HgP$_2$N$_4$ in I$\bar{4}$ / r²SCAN+rVV10 / volume 11.8 Å3/atom
α-cristobalite silica / r²SCAN+rVV10 / volume 13.5 Å3/atom [lab value: volume 14.27 Å³/atom (diffraction)]
La$_2$MgNiO$_6$ in R$\bar{3}$ / PBE+U / volume 11.8 Å3/atom
Ti$_5$NiBi$_2$ in I4/mcm / LDA / volume 17.0 Å3/atom
lime (calcium oxide) / GGA-PBEsol / volume 13.6 Å3/atom [lab value: volume 13.92 Å³/atom (298 K, diffraction)]
AuGa2 in Fm-3m / PET-OMat-S (machine-learned potential) / volume 19.8 Å3/atom [lab value: volume 18.57 Å³/atom (diffraction)]
Cs$_2$TeI$_5$Br in I4mm / r²SCAN+rVV10 / volume 43.0 Å3/atom
VCr in Pm-3m / LDA / volume 11.6 Å3/atom
Li$_4$MgP$_2$ in R3m / LAK / volume 15.1 Å3/atom
SnMgS$_2$ in P4mm / LDA / volume 22.8 Å3/atom
DyPtSn in P$\bar{6}$2m / r²SCAN / volume 21.5 Å3/atom
Gd$_2$Pd$_4$InSn in P4/mmm / GGA-PBE / volume 20.1 Å3/atom